Simulation summary

Compound & Symmetry & Case & measured & Functional & Remark & Result \\
\hline
Ir2Co5 & R-3m & +2.25% biaxial strain in the (0001) plane & - & EV93 & - & net magnetization 1.41 μB/atom \\
KRhF6 & R-3 & - & - & r²SCAN & - & asymptotic Curie temperature -8.7 K \\
KYS2 & R-3m & mobile holes (h⁺) & - & HSE06 + spin-orbit coupling & - & peak relaxation-time-normalized power factor at 300 K 8.7 ×10¹⁰ W/(m K² s); peak relaxation-time-normalized power factor at 600 K 22 ×10¹⁰ W/(m K² s); peak relaxation-time-normalized power factor at 900 K 42 ×10¹⁰ W/(m K² s) \\
CsRb2Na3I6 & C2/m & - & - & r²SCAN+rVV10 & - & average volume per atom 41.2 Å³ per atom \\
AgIn0.75Ga0.25Se2 & I-42d & random alloy & - & HSE & - & calculated band gap 1.03 eV \\
Sc3Ru & Cmcm & - & - & r²SCAN & - & R(450 nm) 52 %; R(550 nm) 51 %; R(633 nm) 54 %; R(650 nm) 55 % \\
Li2CN2 & I4/mmm & interstitial Li & - & r²SCAN with HSE06 band edges & further charges may be stable & number of unpaired spins in charge state +1 0.00; number of unpaired spins in charge state 0 1 \\
ZnIn2Se4 & I-4 & - & - & r²SCAN and r²SCAN+rVV10 & - & ordinary index of refraction no (E ⊥ c) 2.624; refractive index for light polarized along the c axis 2.615 \\
Ti2AlC(0001) [P6_3/mmc] on top of MgO(100) [Fm-3m] & - & - & - & r²SCAN+rVV10 & this method failed a lab check: work of separation & W_sep 0.80 J/m2 \\
Ca3P3N7 & P2/c & - & - & r²SCAN & - & effective mass of holes at 2° to the c-axis 0.93 m₀; hole effective mass mh* at 2° from the (100) normal 1.5 m₀; hole mass along the b-axis 13 m₀ \\
CaHg3Cl8 & Cm & - & - & r²SCAN+rVV10 & - & Bader partial charge averaged over Ca sites 1.60 e; Bader partial charge averaged over Hg sites 0.93 e; Bader partial charge averaged over Cl sites -0.55 e \\
MgCuAgZn & F-43m & - & - & r²SCAN & - & CIE 1976 lightness 78; CIE a* 30; CIELAB yellow-blue coordinate b* -1; chroma C* 30 \\
Pt2Cu2AsPS4 & Cm & at 8 GPa & - & r²SCAN & - & min. optical phonon freq. at Γ (imag. as negative) 84.61 cm^-1 \\
Pr3RuI3 & P2_1/m & - & - & r²SCAN+rVV10 & - & shear modulus μ 15.8 GPa; Young's modulus of elasticity 39.6 GPa; Poisson ratio (ν) 0.25; D_calc 6.10 g/cm3; hydrostatic bulk modulus 26.3 GPa; AU 0.36 \\
Ni2Zn3Ge & Fd-3m & - & - & r²SCAN & - & R(450 nm) 55 %; R(550 nm) 61 %; R(633 nm) 62 %; R(650 nm) 62 % \\
Sn5Nb3O12F & P63/m & - & - & HSE & - & calculated Eg (direct) 3.68 eV \\
tetragonal BaTiO3 & - & - & a = 3.994, c = 4.038 Å (tetragonal, powder, X-ray diffraction) & r²SCANh & - & a-axis lattice constant 3.959 Å; lattice parameter c 4.115 Å \\
Cu2(HF)2(HF2)F2 & C2/c & - & - & r²SCAN & - & effective mass of electrons 42.00 m₀ \\
bixbyite In2O3 & Ia-3 & complex of Mg replacing In and Mg replacing In & - & HSE & - & metastable acceptor level (1-/0) above Ev 1.94 eV; metastable acceptor level (1-/0) below Ec 0.66 eV; metastable double acceptor level (2-/1-) above Ev 1.39 eV; metastable double acceptor level (2-/1-) below Ec 1.22 eV \\
CaZn2 & P6_3/mmc & - & - & r²SCAN & - & average volume per atom 19.4 Å³ per atom \\
Ba4Zn3F14 & P-62m & mobile holes (h⁺) & - & HSE06 + spin-orbit coupling & The holes are so heavy that they may hop rather than move in bands, which the calculation assumes & S at carrier concentration 1e+18 cm⁻³ and T = 600 K 930 μV K⁻¹; S at carrier concentration 1e+19 cm⁻³ and T = 600 K 731 μV K⁻¹; S at carrier concentration 1e+20 cm⁻³ and T = 600 K 532 μV K⁻¹; S at carrier concentration 1e+21 cm⁻³ and T = 600 K 330 μV K⁻¹ \\
HfTi4Mn & C2/m & - & - & r²SCAN & - & real part of the dielectric function at 633 nm 5.6; imaginary dielectric function ε2(633 nm) 28 \\
columbite CdNb2O6 & - & - & density 5.93 g/cm³ (single crystal, 290 K) & r²SCAN+rVV10 & - & D_calc 5.90 g/cm3; formation energy ΔEcp relative to the most competing phases -46 meV/atom; cohesive energy of the solid 6.20 eV/atom \\
Ti2Ag2ZnF14 & C2/m & - & - & r²SCAN & doubtful: the gap is so narrow that the bands may be inverted & mh* (harmonic average over directions) 1.801 m₀ \\
Li2GeN2 & P2_1/c & - & - & r²SCAN & - & ΔHf -0.54 eV/atom \\
YScSe2 & R3m & (01-15) surface & - & r²SCAN+rVV10 & - & surface energy per unit area 0.92 J/m2 \\
ScAl3N4 (11-1) surface & Cm & top layer ScAlN2, then Al2N2, from the bulk band edges & - & r²SCAN & - & conduction band minimum below the vacuum level 0.03 eV \\
α-B & - & +2.25% uniaxial strain along [11-20] & - & GGA-PBEsol & without LO-TO splitting & highest optical phonon frequency at Γ 1171 cm^-1 \\
rutile GeO2 & P4_2/mnm & +1% uniaxial strain along [001] & unstrained GeO2 (rutile, P42/mnm): band gap 4.6 eV (single crystal, spectroscopic ellipsometry) & QSGW & - & calculated band gap 5.15 eV \\
C24H28Ni2 & P-1 & - & - & r²SCAN+rVV10 & - & calculated Eg (direct) 0.81 eV \\
CsK2In3F12 & R-3m & - & - & HSE & - & calculated Eg (direct) 6.77 eV; calculated energy gap including spin-orbit interaction 6.64 eV \\
SmPdGa & Pnma & - & - & r²SCAN & - & ΔHf -0.92 eV/atom \\